Calculated properties

Compound	Space group	Case	Theory	Remark	Computed bandgap [eV]	experiment
Au₂HgGeS₂Te₂	C2	-	PBEsol+D3(BJ)	-	0.77	-
CaPd₃O₄	Pm3̄n	-	HSE06 with spin-orbit coupling	-	0.26	band gap 0.25 eV (cubic NaPt3O4-type, ceramic, transport measurements)
RbGeI₃	Pnma	-	r²SCAN+rVV10	-	2.30	-
Na₂LiMnAs₂	Ibam	-	hybrid DFT (HSE06)	-	0.00	-
Pd₃InC	Pm3̄m	-	DFT (r2SCAN)	-	0.00	-
IrCo₂Pt	P4/nmm	(100) face, 5.6 Å slab	DFT (r2SCAN)	-	0.00	-
Pb₂MgSeTe₂	I4/mmm	using the Pb₂CdSeTe₂ cell parameters	HISS	-	1.38	-
beta-Al₂TiO₅	-	under uniaxial strain of +2% in the [001] direction, other dimensions fixed	HISS	-	5.57	-
cubic perovskite BaZrO₃	-	-	HSEsol	-	4.69	band gap 5.0 eV (perovskite, powder, optical spectroscopy)
Rb3LuP2	Ibam	-	hybrid DFT (HSE06)	-	1.46	-
HfTe	I4₁md	-	HSE12s	-	0.00	-
HgCdZn₂Se₄	Pmm2	-	DD-PBE0	-	1.10	-
MnPd2Au2	C2/m	-	DFT (r2SCAN)	-	0.00	-
BaLa₂Co₃O₉	Cm	-	hybrid DFT (HSE06)	-	0.23	-
RbNaLaBr₅	C2/c	-	hybrid DFT (HSE06)	-	5.28	-
CH₈N₃O₄PS	C2/c	-	r²SCAN+rVV10	-	4.00	-
In₂NpBr₈	C2/m	-	r²SCAN+rVV10	-	1.36	-
Na₂AcScTe₄	P2/m	-	hybrid DFT (HSE06)	-	1.81	-
MgTiRhIn	F4̄3m	-	TPSSh	-	0.89	-
GaAl3PSb3	Cm	-	hybrid DFT (HSE06)	-	1.12	-
Ga3AlP2Sb2	R3m	-	r²SCAN+SOC	-	0.00	-
Cu₁₆Cd₇GeSi₈Se₂₄S₈	Cm	-	r²SCANh	-	1.71	-
TiNbRu₃Ga	Amm2	under uniaxial strain of +3% in the [001] direction, other dimensions fixed	hybrid DFT (HSE06)	-	0.00	-
Mg₃VI₈	R3̄m	-	hybrid DFT (HSE06)	-	3.81	-
CuZnV₂O₇	C2	-	hybrid DFT (HSE06)	-	3.33	-
Nb2MnSi2	P4/mbm	(100) surface, 12.6 Å film	HISS	not the ground state	0.00	-
NbS	I4₁md	-	hybrid DFT (HSE06)	-	0.00	-
Li₂CaHfF₈	I4̄	-	DFT (r2SCAN)	-	7.81	-
MgInGaS₄	Imma	-	hybrid DFT (HSE06)	-	1.84	-
K₄NaZn₃F₁₂	Im3̄m	-	hybrid DFT (HSE06)	-	0.00	-
Mn₅Fe	P6̄2m	-	TM	-	0.00	-
MgSe2	P63/mmc	-	hybrid DFT (HSE06)	-	0.70	-